1. cubic Cs2NaLuI6 (Fm-3m): HSE06 calculated minimum direct band gap 4.511 eV
2. orthorhombic cadmium diphosphide (Pna21): PBEsol calculated minimum direct band gap 1.669 eV [measured: CdP2 (P43212): band gap 2.02 eV (single crystal, 293 K)]
3. LiMgSb (P63mc): r2SCAN0 calculated minimum direct band gap 3.042 eV
4. rhombohedral zinc aluminum selenide (R-3m), +3% biaxial strain parallel to (0001): DD-r2SCANH calculated minimum direct band gap 2.413 eV [measured: unstrained ZnAl2Se4 (I-4): band gap 3.52 eV (13 K, optical energy gap)]
5. In5P3AsSb (Cm), +2.25% biaxial strain in the (001) plane: GW (G0W0@HSE06) calculated minimum direct band gap 0.569 eV
6. CsAu3S2 (P-3m1): HSE06 calculated minimum direct band gap 3.414 eV
7. rock-salt NaCl (001) surface, 8.4-Å-thick slab: HSE06@PBE calculated minimum direct band gap 6.373 eV [measured: bulk NaCl (Fm-3m): band gap 8.97 eV]
8. carbon dioxide-I: HSE06+D3 calculated minimum direct band gap 8.564 eV
9. Li4OCl2 (I4/mmm): DD-r2SCANH calculated minimum direct band gap 9.126 eV
10. orthorhombic Sr2AuSb (Amm2): HSE06 (remark: doubtful: the gap is so narrow that the bands may be crossed or inverted) calculated minimum direct band gap 0.249 eV
11. orthorhombic B2PAs (Pmc21), +2.4% equibiaxial strain in (001), other strain components zero: MN12-SX calculated minimum direct band gap 1.599 eV
12. hexagonal KAgF2 (P63/mmc), -3% biaxial strain parallel to (11-20): DD-PBE0 calculated minimum direct band gap 6.296 eV